PBE+D3 predicts that CdS (Cmc2_1, #36) has an average electron effective mass of 0.13 m0. Measurements on CdS (P63mc) find an electron mass of 0.2 m_e (at Γ).
PBEsol gives MgS2SeZn2 (I-4m2, #119) an average electron effective mass of 0.17 m0.
PBEsol gives ClCu (F-43m, #216) (fixed CuBr cell) (remark: doubtful: the gap is so narrow that the bands may be inverted) an average electron effective mass of 0.17 m0. Experiment gives unstrained ClCu (F-43m) an electron mass of 0.43 m_e (experimental value from a literature table).
PBEsol predicts that K3BrO (Pm-3m) (on the lattice of K3AuO) has an average electron effective mass of 0.34 m0.
LDA gives AlIn2P3 (I-4m2, #119) an average electron effective mass of 0.10 m0.
r2SCAN gives AgBr2Hg2Sb (I-42d, #122) an average electron effective mass of 0.14 m0.
vdW-DF-C09 predicts that CNaOP (R3m, #160) has an average electron effective mass of 1.43 m0.
GLLB-SC gives zhangpeishanite (BaClF) an average electron effective mass of 0.56 m0.
r2SCAN predicts that CrVO4-type GaO4P has an average electron effective mass of 0.40 m0.
PBEsol gives Al2ScInN4 (R-3m) an average electron effective mass of 0.47 m0.
LDA gives Mg2N2Sr (P-3m1, #164) ((0001) biaxial strain, ε = -0.8%) an average electron effective mass of 0.51 m0.
r2SCAN predicts that Hg2MoO4 (Cmcm, #63) has an average electron effective mass of 0.90 m0.
PBE predicts that BiO6Sc2Y (P-6m2, #187) (2:2 superlattice) has an average electron effective mass of 0.51 m0.
PBE gives GaInN2 (R-3m, #166) an average electron effective mass of 0.27 m0.
PBE gives C8GeSi6Sn (Cm, #8) (remark: doubtful) an average electron effective mass of 0.31 m0.
PBE gives O4SiSn (I-4, #82) (fixed GeSiO4 cell) an average electron effective mass of 0.56 m0.